Calculated properties

We ran DFT-r2SCAN on cubic BaMg2F6 (Fm-3m, no. 225) and found that its bulk modulus B0 is 85 GPa.
We ran PET-OMAD-S (machine-learned potential) on cubic RbKTe (F-43m, no. 216) and found that its bulk modulus B0 is 12 GPa.
When 4H-Ag (P63/mmc, no. 194) is calculated with DFT-PBEsol, the bulk modulus B0 is 119 GPa. As measured, Ag (Fm-3m) has a bulk modulus of 101 GPa.
When C15 HfZn2 is calculated with DFT-PBE, the bulk modulus B0 is 111 GPa.
We ran DFT-r2SCAN on hexagonal W2Be3Si (P63/mmc, no. 194) and found that its bulk modulus B0 is 240 GPa.
When perovskite LaNiO3 (R-3c, no. 167) is calculated with DFT-r2SCAN, the bulk modulus B0 is 186 GPa. Measurements on it find a bulk modulus of 188 GPa (powder, room-temperature measurement).
We ran PET-OMAD-S (machine-learned potential) on cubic Cu4I3Br (P-43m, no. 215) and found that its bulk modulus B0 is 49 GPa.
When Li2CaGe (Fm-3m) is calculated with DFT-PBE, the bulk modulus B0 is 37 GPa.
We ran DFT-r2SCAN on Zr2BS MAX phase (spin-unpolarized) and found that its bulk modulus B0 is 148 GPa.
We ran DFT-PBEsol on PtAgCu2 (I-4m2) and found that its bulk modulus B0 is 179 GPa.
When Nb5N6 (P63/mcm) is calculated with DFT-r2SCAN, the bulk modulus B0 is 288 GPa.
We ran DFT-PBEsol on BaPb2As2 (P-3m1) and found that its bulk modulus B0 is 37 GPa.
When tetragonal LiLuO2 (I41/amd, no. 141) is calculated with DFT-PBEsol, the bulk modulus B0 is 110 GPa.
When hexagonal TaNbC2 (P-6m2, no. 187) is calculated with PET-MAD-S 1.6 (machine-learned potential), the bulk modulus B0 is 245 GPa.
When half-Heusler ScPdSb is calculated with PET-OMAD-S (machine-learned potential), the bulk modulus B0 is 101 GPa.
We ran DFT-PBEsol on LaZn (Pm-3m) and found that its bulk modulus B0 is 53 GPa.